Computed values

According to DFT-r2SCAN, La3Ag2Al7 (R-3m) has a hyperbolic window width of 0.00 eV and an average interband contribution to Im(ε) in the 800–2500 nm range of 37.
At the DFT-r2SCAN level, the (011) surface of EuOsSi2 (P21/m) shows a workfunction of 3.12 eV.
At the DFT-r2SCAN level, Cu2MgGeSe4 (I-42m) shows a static k value of 11.6.
According to MACE-MPA-0 (machine-learned potential), Sc2In2N (R-3m) has a lowest zone-centre optic mode frequency (negative when imaginary) of 40.29 cm⁻¹.
According to revPBE, orthorhombic InVO4 has a volume of 14.5 Å3/atom. In the lab, it shows a volume of 13.53 Å³/atom (diffraction).
According to DFT-r2SCAN, Ti2NbSe4 (C2/m) has an average Bader volume per Ti atom of 10.4 Å3, an average Bader volume per Nb atom of 15.4 Å3 and an average Bader volume per Se atom of 26.5 Å3.
At the DFT-r2SCAN level, a-(ZnO)0.74(HfO2)0.26 (remark: a learned potential made the glass) shows a static relative permittivity εr of 15.523.
At the vdW-DF3-opt2 level, Cs2HfF6 (P-3m1) shows a ΔEf of -3.60 eV/atom.
At the SCAN level, CsKTe (P63) shows a ΔEf of -1.21 eV/atom.
At the DFT-PBEsol level, Ca3GeN3 (R-3) shows a lowest zone-centre optic mode frequency (negative when imaginary) of 139.3 cm⁻¹.
According to r2SCAN with HSE06 band edges, hydrogen in an interstitial position (H_{i}) in SrSnF6 (Fm-3m) has a zero-phonon line for hole capture in charge state -1 of 5.83 eV, a Franck–Condon shift for hole capture at charge -1 of 3.23 eV, a luminescence band maximum for radiative capture of a hole by the defect with charge -1 of 2.60 eV and an emission FWHM at 300 K for hole capture in charge state -1 of 1.08 eV.
At the r2SCAN shifted to the HSE06 gap level, Rb3CrH6 (Fm-3m) shows a long-wavelength index of refraction of 1.68, an ε∞ of 2.81, a n(589 nm) of 1.71, an Abbe coefficient of 32, a direct-transition absorption onset at α = 1 × 10⁴ cm⁻¹ of 5.07 eV and a calculated absorption onset energy minus bandgap of 0.22 eV.
According to r2SCAN+rVV10, YSe2Cl2 (C2/m) has a conduction-band mass along the layers of 1.2 m0, an electron DOS effective mass of 3.4 m0, an effective density of states in the conduction band at 300 K of 1.5e+20 cm⁻³, a splitting between the lowest and second-lowest conduction bands of 1.16 eV, a hole effective mass of 3.3 m0 and an effective hole mass in the layer plane of 3.8 m0.
According to DFT-r2SCAN, YZn3 (Cmcm) has an interband contribution to ε2 at 3 eV of 14 and an interband contribution to ε2 at 5 eV of 7.2.
According to PBE0, Pb3Zn2Se2Te3 (R3m) has a calculated band-gap energy of 1.42 eV.
According to r2SCAN with hybrid band edges, a film of a-Al0.6Zr0.4O1.03N0.44 on GaN (remark: a learned potential made the glass) has a valence-band edge of GaN above that of Al0.6Zr0.4O1.03N0.44 of 0.345 eV.